First-principles data

N2 Sr2 Zn1 (I4/mmm) was studied in DFT-PBEsol, where its directionally averaged linear coefficient of thermal expansion (CTE) at room temperature equals 11.19 ppm/°C, its Grüneisen parameter at room temperature equals 1.242, its Cp at room temperature equals 109.45 J/(mol K) and its S_298.15 equals 141.70 J/(mol K).
In1 N4 Ti3 (Pm-3m) was studied in PET-OMAD-S (machine-learned potential), where its directionally averaged linear coefficient of thermal expansion (CTE) at room temperature equals 5.150 ppm/°C, its Grüneisen parameter at room temperature equals 1.224, its Cp at room temperature equals 155.60 J/(mol K) and its S_298.15 equals 143.20 J/(mol K).
Within PET-OMAD-S (machine-learned potential), rock-salt NaBr is found to have a directionally averaged linear coefficient of thermal expansion (CTE) at room temperature of 40.86 ppm/°C, a Grüneisen parameter at room temperature of 1.665, a Cp at room temperature of 51.58 J/(mol K) and a S_298.15 of 86.88 J/(mol K). When it is measured, the linear thermal expansion coefficient is 42 10⁻⁶/K (rocksalt, 293 K), the Grüneisen parameter is 1.56 (298.15 K, thermodynamic), the heat capacity is 52.3 J/(mol K) (B1, 298 K) and the standard entropy is 86.82 J/(mol K) (B1, 298 K).
Ta3Sb (Pm-3n) was studied in PET-OMAD-S (machine-learned potential), where its directionally averaged linear coefficient of thermal expansion (CTE) at room temperature equals 7.798 ppm/°C, its Grüneisen parameter at room temperature equals 1.983, its Cp at room temperature equals 97.28 J/(mol K) and its S_298.15 equals 148.60 J/(mol K).
Within DFT-PBEsol, TaTiAl6 (Cmmm) is found to have a directionally averaged linear coefficient of thermal expansion (CTE) at room temperature of 9.403 ppm/°C, a Grüneisen parameter at room temperature of 1.506, a Cp at room temperature of 178.96 J/(mol K) and a S_298.15 of 185.52 J/(mol K).
Within PET-OMAD-S (machine-learned potential), rock-salt MgS (Fm-3m) is found to have a directionally averaged linear coefficient of thermal expansion (CTE) at room temperature of 19.58 ppm/°C, a Grüneisen parameter at room temperature of 1.958, a Cp at room temperature of 46.68 J/(mol K) and a S_298.15 of 51.00 J/(mol K). Experimentally, MgS (Fm-3m) has a linear thermal expansion coefficient of 14.6 10⁻⁶/K (cubic), a heat capacity of 45.6 J/(mol K) (298 K) and a standard entropy of 50.3 J/(mol K) (niningerite, 298.15 K).
Within PET-OMAD-S (machine-learned potential), galena (PbS) is found to have a directionally averaged linear coefficient of thermal expansion (CTE) at room temperature of 22.40 ppm/°C, a Grüneisen parameter at room temperature of 2.288, a Cp at room temperature of 50.68 J/(mol K) and a S_298.15 of 92.32 J/(mol K). In experiments on PbS (Fm-3m), the linear thermal expansion coefficient is 20.4 10⁻⁶/K (cubic, single crystal, temperature range uncertain), the Grüneisen parameter is 1.94 (galena), the heat capacity is 49.6 J/(mol K) (galena, 273 K) and the standard entropy is 91.2 J/(mol K) (298.15 K, evaluated compilation).
Within DFT-PBEsol, zinc-blende AlAs is found to have a directionally averaged linear coefficient of thermal expansion (CTE) at room temperature of 3.914 ppm/°C, a Grüneisen parameter at room temperature of 0.531, a Cp at room temperature of 44.24 J/(mol K) and a S_298.15 of 55.32 J/(mol K). Experimentally, it has a linear thermal expansion coefficient of 5.2 10⁻⁶/K (sphalerite, 300 to 1100 K, mean, from lattice parameter data), a Grüneisen parameter of 0.66 (high-temperature value, thermal expansion), a heat capacity of 46 J/(mol K) (single crystal) and a standard entropy of 60.2 J/(mol K) (cubic, 298 K).
B2 NiAl (Pm-3m) (at 5 GPa) was studied in DFT-PBEsol, where its directionally averaged linear coefficient of thermal expansion (CTE) at room temperature equals 10.14 ppm/°C, its Grüneisen parameter at room temperature equals 1.842, its Cp at room temperature equals 45.18 J/(mol K) and its S_298.15 equals 49.08 J/(mol K). Experiment gives NiAl (Pm-3m) at ambient pressure a linear thermal expansion coefficient of 14.8 10⁻⁶/K (mean up to 800 C) and a heat capacity of 45.9 J/(mol K) (300 K). Experiment gives NiAl (cubic, Pm-3m) at ambient pressure a standard entropy of 54.1 J/(mol K) (298 K).
Within PET-OMAD-S (machine-learned potential), Be4 S1 Se3 (P-43m) is found to have a directionally averaged linear coefficient of thermal expansion (CTE) at room temperature of 6.804 ppm/°C, a Grüneisen parameter at room temperature of 0.817, a Cp at room temperature of 155.92 J/(mol K) and a S_298.15 of 162.08 J/(mol K).
Ga4As3P (P-43m) was studied in DFT-PBEsol, where its directionally averaged linear coefficient of thermal expansion (CTE) at room temperature equals 5.901 ppm/°C, its Grüneisen parameter at room temperature equals 0.749, its Cp at room temperature equals 184.08 J/(mol K) and its S_298.15 equals 250.32 J/(mol K).
Nb3 P4 Ta1 (C2) was studied in DFT-PBEsol, where its directionally averaged linear coefficient of thermal expansion (CTE) at room temperature equals 5.157 ppm/°C, its Grüneisen parameter at room temperature equals 1.384, its Cp at room temperature equals 171.60 J/(mol K) and its S_298.15 equals 174.72 J/(mol K).
Within PET-OMAD-S (machine-learned potential), zinc-blende SiGe (F-43m) is found to have a directionally averaged linear coefficient of thermal expansion (CTE) at room temperature of 3.750 ppm/°C, a Grüneisen parameter at room temperature of 0.508, a Cp at room temperature of 43.30 J/(mol K) and a S_298.15 of 51.94 J/(mol K).
Within PET-OMAD-S (machine-learned potential), PtAuCu6 (Fm-3m) is found to have a directionally averaged linear coefficient of thermal expansion (CTE) at room temperature of 15.46 ppm/°C, a Grüneisen parameter at room temperature of 2.530, a Cp at room temperature of 196.80 J/(mol K) and a S_298.15 of 281.76 J/(mol K).
Within PET-OMAD-S (machine-learned potential), rock-salt InN is found to have a directionally averaged linear coefficient of thermal expansion (CTE) at room temperature of 12.84 ppm/°C, a Grüneisen parameter at room temperature of 2.358, a Cp at room temperature of 43.72 J/(mol K) and a S_298.15 of 48.36 J/(mol K). In the lab, InN (P63mc) shows a heat capacity of 41.7 J/(mol K) (298 K). In the lab, InN (hexagonal, P63mc) shows a standard entropy of 43.5 J/(mol K) (298 K). In the lab, InN (wurtzite, P63mc) shows a linear thermal expansion coefficient of 3.8 10⁻⁶/K (298 K).
As3 Ba2 Bi1 Mg4 (Cm) was studied in PET-OMAD-S (machine-learned potential), where its directionally averaged linear coefficient of thermal expansion (CTE) at room temperature equals 14.63 ppm/°C, its Grüneisen parameter at room temperature equals 1.309, its Cp at room temperature equals 241.4 J/(mol K) and its S_298.15 equals 375.4 J/(mol K).
Within DFT-PBEsol, BaSrTe2 (P4/mmm) is found to have a directionally averaged linear coefficient of thermal expansion (CTE) at room temperature of 15.22 ppm/°C, a Grüneisen parameter at room temperature of 1.477, a Cp at room temperature of 100.20 J/(mol K) and a S_298.15 of 193.60 J/(mol K).
B2 YZn (Pm-3m) was studied in DFT-PBEsol, where its directionally averaged linear coefficient of thermal expansion (CTE) at room temperature equals 12.02 ppm/°C, its Grüneisen parameter at room temperature equals 1.258, its Cp at room temperature equals 50.62 J/(mol K) and its S_298.15 equals 84.08 J/(mol K).
Within DFT-PBEsol, fluorite CdF2 (Fm-3m) (remark: doubtful) is found to have a directionally averaged linear coefficient of thermal expansion (CTE) at room temperature of 18.48 ppm/°C, a Grüneisen parameter at room temperature of 2.112 and a Cp at room temperature of 69.72 J/(mol K). In experiments on it, the linear thermal expansion coefficient is 21.3 10⁻⁶/K (295 K, X-ray diffraction), the Grüneisen parameter is 2.45 and the heat capacity is 66.99 J/(mol K) (fluorite, 295 K).
Within PET-OMAD-S (machine-learned potential), NaCl-type BaTe is found to have a directionally averaged linear coefficient of thermal expansion (CTE) at room temperature of 17.61 ppm/°C, a Grüneisen parameter at room temperature of 1.635, a Cp at room temperature of 50.54 J/(mol K) and a S_298.15 of 101.88 J/(mol K). When BaTe (Fm-3m) is measured, the standard entropy is 99.6 J/(mol K) (298 K).
Within DFT-PBEsol, NbFeSb (F-43m) is found to have a directionally averaged linear coefficient of thermal expansion (CTE) at room temperature of 6.517 ppm/°C, a Grüneisen parameter at room temperature of 1.619, a Cp at room temperature of 69.09 J/(mol K) and a S_298.15 of 83.10 J/(mol K). Experimentally, it has a linear thermal expansion coefficient of 9 10⁻⁶/K (polycrystal, 99% dense, 300 to 1073 K, push-rod dilatometer).
Within DFT-PBEsol, CaMgGe (F-43m) is found to have a directionally averaged linear coefficient of thermal expansion (CTE) at room temperature of 15.18 ppm/°C, a Grüneisen parameter at room temperature of 1.306, a Cp at room temperature of 71.58 J/(mol K) and a S_298.15 of 95.76 J/(mol K).
Within DFT (LDA), fcc Au is found to have a directionally averaged linear coefficient of thermal expansion (CTE) at room temperature of 13.45 ppm/°C, a Grüneisen parameter at room temperature of 3.183, a Cp at room temperature of 25.61 J/(mol K) and a S_298.15 of 47.11 J/(mol K). Measurements on it find a linear thermal expansion coefficient of 14.3 10⁻⁶/K (298 K), a Grüneisen parameter of 3.03 (fcc, 298 K, from expansion, compressibility and heat capacity), a heat capacity of 25.6 J/(mol K) (fcc, 293 K) and a standard entropy of 47.4 J/(mol K) (fcc, 298.15 K).
Within PET-OMAD-S (machine-learned potential), Ge-I (at 4.5 GPa) is found to have a directionally averaged linear coefficient of thermal expansion (CTE) at room temperature of 3.594 ppm/°C, a Grüneisen parameter at room temperature of 0.511, a Cp at room temperature of 22.95 J/(mol K) and a S_298.15 of 32.02 J/(mol K). As measured, Ge (Fd-3m) at ambient pressure has a Grüneisen parameter of 0.72 (298 K), a heat capacity of 22.5 J/(mol K) (historical 1886 measurement) and a standard entropy of 31.09 J/(mol K) (298.15 K, evaluated compilation). As measured, Ge (diamond cubic, Fd-3m) at ambient pressure has a linear thermal expansion coefficient of 5.75 10⁻⁶/K (298 K).
Ir1 Pd3 (Pm-3m) was studied in PET-OMAD-S (machine-learned potential), where its directionally averaged linear coefficient of thermal expansion (CTE) at room temperature equals 10.26 ppm/°C, its Grüneisen parameter at room temperature equals 2.527, its Cp at room temperature equals 97.24 J/(mol K) and its S_298.15 equals 137.32 J/(mol K).
C (Fd-3m) (at 12 GPa) was studied in PET-OMAD-S (machine-learned potential), where its directionally averaged linear coefficient of thermal expansion (CTE) at room temperature equals 1.235 ppm/°C, its Grüneisen parameter at room temperature equals 0.927, its Cp at room temperature equals 6.209 J/(mol K) and its S_298.15 equals 2.369 J/(mol K). When C (diamond, Fd-3m) at ambient pressure is measured, the linear thermal expansion coefficient is 1.05 10⁻⁶/K (300 K), the Grüneisen parameter is 1.1 (298 K, from expansion), the heat capacity is 6.2 J/(mol K) (300 K, type IIa) and the standard entropy is 2.4 J/(mol K) (298 K).
Within PET-OMAD-S (machine-learned potential), bcc Ta is found to have a directionally averaged linear coefficient of thermal expansion (CTE) at room temperature of 7.858 ppm/°C, a Grüneisen parameter at room temperature of 1.828, a Cp at room temperature of 24.65 J/(mol K) and a S_298.15 of 43.29 J/(mol K). Measurements on it find a linear thermal expansion coefficient of 6.5 10⁻⁶/K (body-centered cubic), a Grüneisen parameter of 1.75 (293 K, from expansion), a heat capacity of 25.37 J/(mol K) and a standard entropy of 9.9 cal/(mol K) (bcc).
wurtzite AlN (P63mc) was studied in DFT-PBEsol, where its directionally averaged linear coefficient of thermal expansion (CTE) at room temperature equals 2.983 ppm/°C, its Grüneisen parameter at room temperature equals 0.746, its Cp at room temperature equals 30.56 J/(mol K) and its S_298.15 equals 20.84 J/(mol K). Experiment gives AlN (P63mc) a linear thermal expansion coefficient of 4.2 10⁻⁶/K (293 to 473 K), a heat capacity of 30.4 J/(mol K) (ceramic, 98-99.8% purity) and a standard entropy of 20.17 J/(mol K) (298.15 K).
Within DFT-PBEsol, H4 K1 Na3 (Pm-3m) (remark: doubtful) is found to have a directionally averaged linear coefficient of thermal expansion (CTE) at room temperature of 45.83 ppm/°C, a Grüneisen parameter at room temperature of 1.497, a Cp at room temperature of 157.12 J/(mol K) and a S_298.15 of 182.64 J/(mol K).
Cu1 Li3 (Pm-3m) was studied in DFT-PBEsol, where its directionally averaged linear coefficient of thermal expansion (CTE) at room temperature equals 35.05 ppm/°C, its Grüneisen parameter at room temperature equals 1.177, its Cp at room temperature equals 92.16 J/(mol K) and its S_298.15 equals 110.64 J/(mol K).
K (Im-3m) was studied in DFT (LDA) (remark: doubtful), where its directionally averaged linear coefficient of thermal expansion (CTE) at room temperature equals 62.81 ppm/°C, its Grüneisen parameter at room temperature equals 1.307, its Cp at room temperature equals 27.17 J/(mol K) and its S_298.15 equals 60.91 J/(mol K). Experimentally, it has a linear thermal expansion coefficient of 83 10⁻⁶/K (bcc, 293 K), a Grüneisen parameter of 1.34 (bcc), a heat capacity of 29.58 J/(mol K) (bcc, 298 K) and a standard entropy of 64.68 J/(mol K) (bcc, 298 K).
TaNbRu2Sb2 (P-4m2) was studied in DFT-PBEsol, where its directionally averaged linear coefficient of thermal expansion (CTE) at room temperature equals 5.763 ppm/°C, its Grüneisen parameter at room temperature equals 1.622, its Cp at room temperature equals 141.36 J/(mol K) and its S_298.15 equals 187.56 J/(mol K).